Simulation summary

compound; functional; superconducting gap [meV]; gap spread [%]; London penetration depth [nm]; coherence length [nm]; Sommerfeld coefficient with phonon enhancement [mJ/(K² mol of formula units)]; states of both spins at Fermi level [per eV per atom]; experiment
orthorhombic Mo2C; DFT (r2SCAN); 0.98; 29; 55; 56; 6.4; 0.54; Sommerfeld coefficient 5.61 mJ/(mol K²) (at a low temperature, from the heat capacity, on a polycrystal)